Boltzmann equation in PET-MAD, on a structure that the potential relaxed and DFT didn't run on Cs5AlO4 (P21/c), temperature: 300 finished: average phonon thermal conductivity at 300 K from Boltzmann transport with an ML potential = 0.42 W m-1 K-1, lattice thermal conductivity along the most conductive direction at 300 K from the Boltzmann transport equation with a machine-learned potential = 0.45 W m-1 K-1, Boltzmann-transport lattice thermal conductivity κl along the poorest-conducting direction at 300 K from a machine-learned force field = 0.37 W m-1 K-1, κL anisotropy (max/min) at 300 K from the phonon BTE with an ML potential = 1.20, directionally averaged lattice thermal conductivity κL of the isotopically pure crystal at 300 K from the phonon BTE with an ML potential = 0.42 W m-1 K-1, average phonon broadening relative to mode frequency at 300 K from the BTE with a machine-learning force field = 6.75 %
DFT-r2SCAN run on crystalline Zr3NbN4/a-HfO2 interface (remark: a learned potential made the glass; this method failed its lab check) finished: effective gate work function φm,eff = 3.360 eV
DFT-HSE06 run on amorphous ZrO2, Se on Zr's site, mean over sites (remark: this method failed its lab check; a learned potential made the glass) finished: (2+/0) charge transition level above the VBM = 1.53 eV, (2+/0) charge transition level below the CBM = 3.68 eV
r2SCAN with HSE06 band edges run on tetragonal GeO5Sr3 (P4/ncc, #130), N(O) center, Wyckoff site 16g, x = 0.08, y = 0.66, z = 0.4 finished: (+/0) charge transition level above the VBM = 0.73 eV, (+/0) charge transition level below the CBM = 3.89 eV, (0/−) charge transition level above the VBM = 1.47 eV, (0/−) charge transition level below the CBM = 3.15 eV
DFT-r2SCAN run on Zr (Cmcm) finished: rigidity modulus = 39 GPa, modulus of elasticity = 104 GPa; vs measured: Zr (hcp, P63/mmc): shear modulus = 35 GPa; Zr (hexagonal, P63/mmc): Young's modulus = 94.5 GPa (298 K)
PET-OMat-S (machine-learned potential) run on monoclinic BaCuScTe3 (P21/m, #11) finished: modulus of rigidity (Hill average) = 19.25 GPa, E_VRH = 48.87 GPa, Poisson's ratio (Hill) = 0.270, polycrystalline longitudinal sound velocity = 3.305 km/s, transverse wave speed cT in a polycrystalline solid = 1.856 km/s, Debye characteristic temperature from elastic data = 195.4 K
WC run on Mg2PdAl (P4/mmm) (remark: doubtful: it includes the strain energy of another functional's geometry) finished: E_f = -0.38 eV per atom
DFT-r2SCAN run on Zr3AlC2 MAX phase (P63/mmc) finished: averaged Zr self-IFC = 256 N/m, averaged Al self-IFC = 62 N/m, averaged C self-IFC = 211 N/m
DFT-HSE06 run on quartz (O2Si) (P3221, #154), Mg(Si)-Cu(i) pair (remark: Mg_Si–Cu_i can rearrange into a lower defect) finished: binding energy of the complex (energy cost of separating the pair) for Mg(Si)^{2-} + Cu(i)^{+} ⇌ (Mg(Si)–Cu(i))^{-} = 2.97 eV
r2SCAN+rVV10 run on orthorhombic AgFrMgS2 (Cmme, #67) finished: hole effective mass along the a axis = 0.36 m0, c-axis hole effective mass = 1.0 m0, hole effective mass along [010] = 39 m0
r2SCAN+rVV10 run on amorphous Si0.29Sn0.29In0.26Zn0.16O1.71 (remark: a learned potential made the glass) finished: harmonic lattice specific heat CV at 100 K = 0.186 J/(g K), harmonic lattice specific heat CV at 150 K = 0.274 J/(g K), harmonic lattice specific heat CV at 200 K = 0.343 J/(g K), harmonic lattice specific heat CV at 250 K = 0.397 J/(g K), harmonic lattice specific heat CV at 300 K = 0.438 J/(g K), harmonic lattice specific heat CV at 400 K = 0.495 J/(g K)
DFT-HSE06 run on 4H-SiC (P63mc), B on Si's site next to Sc on Si's site finished: binding energy of the complex (energy cost of separating the pair) for Fermi level at the valence band maximum = 1.14 eV, binding energy of the complex (energy cost of separating the pair) for Fermi level in the middle of the gap = -0.38 eV, binding energy of the complex (energy cost of separating the pair) for Fermi level at the conduction band minimum = -0.38 eV, binding energy of the complex (energy cost of separating the pair) for neutral pair from neutral constituents = 1.14 eV
DFT-r2SCAN run on Na3Ca3InP4 (P63mc) finished: volume per atom = 24.5 A^3/atom; vs measured: volume = 24.64 Å³/atom (200 K, diffraction)
DFT-HSE06 run on triclinic Br8Mn7O18Sb10 (P-1, #2) finished: magnitude of the largest Mn magnetic moment within atomic spheres = 4.22 Bohr magnetons
MACE-MPA-0 (machine-learned potential) run on orthorhombic CuNbZn (Cmcm, #63) finished: B0 = 144 GPa
DFT-r2SCAN run on CaCu2 (Imma) finished: softest optical mode frequency at q = 0 (negative if unstable) = 102.9 cm^-1
DFT-r2SCAN run on monoclinic GaKSe2 (C2/c, #15) finished: hole effective mass (harmonic mean over directions) = 1.168 m0
DFT-r2SCAN run on Ag2Al3 (R-3m) finished: E_f = -0.02 eV per atom
r2SCAN+rVV10 run on trigonal MnS4Zn3 (P3m1, #156) (remark: without LO-TO splitting) finished: highest optical phonon frequency at Γ = 346 cm^-1
r2SCAN+rVV10 run on rhombohedral AsSe2Zr2 (R-3m, #166) finished: stiffness coefficient c11 = 140 GPa, stiffness coefficient c12 = 36.3 GPa, stiffness coefficient c13 = 18.2 GPa, stiffness coefficient c33 = 57.7 GPa, stiffness coefficient c44 = 16.2 GPa, stiffness coefficient c14 = -6.1 GPa
DFT-r2SCAN run on Li3NbS4 (P-43m) finished: phononic thermal conductivity κph parallel to the crystallographic a axis at 300 K from the BTE at the r2SCAN level = 2.21 W m-1 K-1, BTE-calculated b-direction phonon thermal conductivity κph at 300 K in r2SCAN = 2.21 W m-1 K-1, r2SCAN BTE lattice thermal conductivity along c at 300 K = 2.21 W m-1 K-1, phonon MFP at 50% of cumulative κL at 300 K from the Boltzmann transport equation with r2SCAN = 30.2 nm, average lattice thermal conductivity κL at 300 K without isotope scattering (Boltzmann transport equation, r2SCAN) = 2.22 W m-1 K-1, four-phonon scattering rate of heat-carrying phonons normalized to their total rate at 300 K (Boltzmann equation, r2SCAN functional) = 35.9 %
HISS run on rhombohedral Cd2Pt3Si (R-3m, #166) finished: calculated electronic band gap = 0.00 eV
DFT-HSE06 run on orthorhombic BrCuHgSe (Pmma, #51), Cu(Hg) center, 2f site at (0.25, 0.5, 0.72) finished: (0/−) charge transition level above the VBM = 0.45 eV, (0/−) charge transition level below the CBM = 1.36 eV
HSE06+BSE run on ferroelectric LiO3Ta, sheared by +1.12% between the [0001] and [11-20] axes finished: EB of the lowest-lying direct exciton = 0.525 eV, n_BSE(589 nm) = 2.294; vs measured: unstrained LiO3Ta (R3c): refractive index = 2.1834 (single crystal, at 600 nm)
DFT-HSE06 run on tetragonal GdLiS2 (I41/amd, #141) finished: calculated smallest direct band-gap energy Eg,dir = 2.94 eV
perturbation theory (r2SCAN) run on tetragonal AgGaMg2S4 (I-42m, #121) finished: high-frequency dielectric constant used as input to AMSET = 4.8
DFT-r2SCAN run on orthorhombic Rh4Sc5Si6 (Immm, #71) (remark: metallic, and in good metals electrons carry most of the heat) finished: bulk modulus divided by modulus of rigidity = 1.94, longitudinal speed of sound = 6.58 km/s, shear sound velocity = 3.64 km/s, mean sound speed = 4.05 km/s, TD = 475 K, κph,min = 1.2 W m-1 K-1
DFT-HSE06 run on zincblende AsGa, Cu(Ga)-Ga(As) pair (remark: Cu_Ga–Ga_As(+2) can rearrange into a lower defect; Cu_Ga–Ga_As can rearrange into a lower defect) finished: binding energy of the complex (energy cost of separating the pair) for Cu(Ga)^{0} + Ga(As)^{+} + h⁺ ⇌ (Cu(Ga)–Ga(As))^{2+} = 2.27 eV
r2SCAN+U+rVV10 run on monoclinic Cl4Fe2O (P21/m, #11) finished: largest local moment = 3.89 Bohr magnetons, saturation magnetization = 0.00 T, energy change from FM to the most stable non-FM ordering = -35 meV per magnetic atom
DFT-r2SCAN run on Si(110) covered by TaSi2, with Ba segregation finished: interface energy = 1.60 J/m2
r2SCAN with HSE06 band edges run on BaCa2Si3O9 (P-1), Al on Si's site, site 2i at 0.38 0.4 0.78, in the growth that favours it most (remark: further charges may be stable) finished: defect formation energy with EF halfway between the VBM and CBM = -0.06 eV
DFT-r2SCAN run on monoclinic O12S3Sb2 (P21/c, #14) finished: bulk modulus = 26.5 GPa